Computed values

With hybrid DFT (HSE06), we obtain for calcium niobium oxide (Ca2Nb3O8) in C2/m, monoclinic a calculated band gap of 1.1 eV.

With DFT (r2SCAN), we obtain for Fe9Pb2Ge7 in P6/mmm a calculated band gap of 0.0 eV.

Calculations on CuInSeS in I212121 with hybrid DFT (HSE06) yield a calculated band gap of 1.0 eV. As measured, CuInSeS (alloy, I-42d) has a band gap of 1.2 eV.

With hybrid DFT (HSE06), we obtain for Ag3InAl2Se6 in I-4 a calculated band gap of 1.8 eV.

With DFT (r2SCAN), we obtain for strontium magnesium titanium nitride (SrMg3TiN4) in Cm, monoclinic a calculated band gap of 2.7 eV.

Calculations on Ba2Au in R-3m (on the lattice of Ba2Pt) with HSEsol yield a calculated band gap of 0.0 eV.

With DFT (r2SCAN), we obtain for the Nb-Fe-In compound NbFe2In in Fm-3m, cubic (remark: doubtful: a missing or small moment may come from starting with too little spin, or none) a calculated band gap of 0.3 eV.

With DFT (r2SCAN), we obtain for the Hf-Ni-Ru-Ga compound HfNiRuGa in F-43m, cubic a calculated band gap of 0.0 eV.

Calculations on strontium lanthanum gold sulfide (SrLaAuS3) in P21/m, monoclinic with hybrid DFT (HSE06) yield a calculated band gap of 1.1 eV.

Calculations on Ba4Zr3TiO12 in I4mm (start: r²SCAN) with GW (G0W0@r2SCAN) yield a calculated band gap of 4.6 eV.

With hybrid DFT (HSE06), we obtain for the Ba-Mg-Zn compound Ba3Mg2Zn in P4/mmm, tetragonal a calculated band gap of 0.0 eV.

Calculations on lead magnesium tin telluride (Pb2MgSnTe4) in R3m, rhombohedral with hybrid DFT (HSE06) yield a calculated band gap of 0.7 eV.

With hybrid DFT (HSE06), we obtain for sodium lutetium chloride (Na3LuCl6) in R-3, rhombohedral a calculated band gap of 6.9 eV.

Calculations on zirconium niobium antimonide (Zr2NbSb) in P4/mmm, tetragonal with rSCAN yield a calculated band gap of 0.0 eV.

Calculations on rubidium praseodymium terbium sulfide (Rb3PrTb2S6) in C2/m, monoclinic with hybrid DFT (HSE06) (remark: 4f levels left out) yield a calculated band gap of 3.1 eV.

Calculations on MgSe in P63/mmc with hybrid DFT (HSE06) yield a calculated band gap of 2.9 eV. As measured, MgSe (zinc blende, F-43m) has a band gap of 4.05 eV (300 K).

Calculations on the Y-Sc-Ir-Ga compound Y2ScIr4Ga3 in P-4m2, tetragonal with DFT (r2SCAN) yield a calculated band gap of 0.0 eV.

Calculations on C8H16Cl2N2OPtS in P-1 with r2SCAN+rVV10 yield a calculated band gap of 3.0 eV.

With r2SCAN+D3(BJ), we obtain for C8H7NS2 in P21 a calculated band gap of 1.4 eV.

Calculations on ZrSnPt2S2Se6 in Pm, monoclinic (superlattice, 1/1 stacking) with HSE06+D3(BJ) yield a calculated band gap of 1.1 eV.

Calculations on C2H3AuClN in P21/m, monoclinic (pressurized to 2 GPa) with MS0 yield a calculated band gap of 3.2 eV.

Calculations on samarium cadmium palladium oxide (Sm2CdPdO6) in P21/c, monoclinic with hybrid DFT (HSE06) (remark: 4f levels left out) yield a calculated band gap of 3.0 eV.

Calculations on the Sr-Ca-Pb compound Sr2Ca3Pb3 in P63/mcm, hexagonal with DFT (r2SCAN) yield a calculated band gap of 0.0 eV.

Calculations on sodium tin vanadium chloride (NaSn2VCl8) in P2/m, monoclinic with hybrid DFT (HSE06) yield a calculated band gap of 2.1 eV.